{"compound": "fcc Kr", "space_group": "Fm-3m", "method": "r2SCAN+D3(BJ)", "theoretical min. direct gap [eV]": 8.047, "experiment": "band gap 11.6 eV (exciton series limit in absorption and reflection)"}
{"compound": "ordered In0.25Al0.75As", "space_group": "No. 121", "method": "mBEEF", "theoretical min. direct gap [eV]": 1.966}
{"compound": "Mg1 S3 Sr2", "space_group": "No. 164", "system": "(10-10) face, 7.0 Å thick", "method": "HISS", "theoretical min. direct gap [eV]": 3.587}
{"compound": "tin disulfide", "space_group": "No. 227", "system": "-2.4% strain applied along the [001] axis", "method": "DFT-HSE06", "theoretical min. direct gap [eV]": 2.093, "strain energy [meV atom⁻¹]": 2.195, "uniaxial normal stress (compression negative) [GPa]": -1.214, "experiment": "unstrained SnS2 (CdI2 type (C6), P-3m1): smallest direct gap 2.88 eV (direct transition, optical absorption)"}
{"compound": "O1-nickel dioxide", "method": "TASK", "theoretical min. direct gap [eV]": 1.518}
{"compound": "Ag1 S8 Sc5", "space_group": "No. 216", "system": "under biaxial strain of +1% in the (111) plane, other dimensions fixed", "method": "revPBE0", "theoretical min. direct gap [eV]": 3.227}
{"compound": "Hg2 Mg5 S4 Se3", "space_group": "No. 160", "method": "HSEsol", "theoretical min. direct gap [eV]": 1.079}
{"compound": "MgHg2Zn3S6", "space_group": "P3m1", "system": "at 0.5 GPa", "method": "DFT-r2SCAN", "theoretical min. direct gap [eV]": 1.246}
{"compound": "Bi2OS2", "space_group": "P4/nmm", "system": "+3% biaxial strain in the (001) plane", "method": "HSE06+D3", "theoretical min. direct gap [eV]": 1.319, "strain energy [meV atom⁻¹]": 21.74, "average in-plane stress (tensile positive) [GPa]": 5.301, "experiment": "Bi2OS2 (P4/nmm): optical gap 0.99 eV (from a Tauc plot that assumes a direct transition, at an unstated temperature, by diffuse reflectance, on a powder)"}
{"compound": "strontium hafnium selenide", "space_group": "No. 38", "method": "SCAN0", "theoretical min. direct gap [eV]": 2.470, "median ħω of optical transitions [eV]": 5.213}
{"compound": "niobium oxide arsenate", "space_group": "No. 85", "system": "(100) face, 16.5 Å thick", "method": "HSE12+SOC", "theoretical min. direct gap [eV]": 4.718}
{"compound": "Be1 Cu2 I4", "space_group": "No. 121", "system": "(101) face, 15.8 Å thick", "method": "DFT-PBEsol", "theoretical min. direct gap [eV]": 2.547}
{"compound": "Cd3 Pb1 S2 Te2", "space_group": "No. 156", "system": "using the HgCd3S2Te2 cell parameters", "method": "DFT-PBEsol", "theoretical min. direct gap [eV]": 0.697}
{"compound": "LiYSeTe", "space_group": "P3m1", "method": "DFT-HSE06", "theoretical min. direct gap [eV]": 3.386}
{"compound": "Al5 Ga2 P7", "space_group": "No. 160", "method": "DFT-HSE06", "theoretical min. direct gap [eV]": 3.018}
{"compound": "Ca1 Mg1 Rb2 Sb2", "space_group": "No. 115", "system": "-1% strain applied along the [001] axis", "method": "PBEsol+D3", "theoretical min. direct gap [eV]": 1.196}